Computed values

hexagonal Mg3N (magnesium nitride) (space group P6_322, No. 182)
functional: MACE-MPA-0 (machine-learned potential)
volume: 15.6 Å³ per atom

triclinic AcIr4B4 (actinium iridium boride) (space group P-1, No. 2)
functional: r2SCAN meta-GGA
volume: 13.9 Å³ per atom

rhombohedral KNbO3 (space group R3m), at 6 GPa
functional: WC
volume: 12.4 Å³ per atom
observed: KNbO3 (P4mm) at ambient pressure: volume = 12.98 Å³/atom (diffraction)

rock-salt SrTe, +1.2% (111) biaxial strain
functional: GGA-PBEsol
volume: 36.5 Å³ per atom

tetragonal Bi4Br2O9Te2 (space group P4mm, No. 99)
functional: r2SCAN+rVV10
volume: 16.6 Å³ per atom

tetragonal KZnSb2 (potassium zinc antimonide) (space group P4/nmm, No. 129)
functional: r2SCAN+rVV10
volume: 29.9 Å³ per atom

triclinic RbSbSe3 (space group P-1, No. 2)
functional: optB86b-vdW
volume: 31.5 Å³ per atom

orthorhombic BeGeN2 (space group Pmc2_1, No. 26)
functional: r2SCAN meta-GGA
volume: 9.2 Å³ per atom

RuCu2 (space group I4/mmm)
functional: r2SCAN meta-GGA
volume: 12.3 Å³ per atom

tetragonal O2Sc2Se (space group I4/mmm, No. 139)
functional: GGA-PBE
volume: 15.1 Å³ per atom

cubic Sc-Ru-In compound ScRu2In (space group Fm-3m, No. 225)
functional: DFT-LDA
volume: 15.6 Å³ per atom

Sr2NbMoO6 (space group P21/c)
functional: HSE06 hybrid DFT
volume: 12.9 Å³ per atom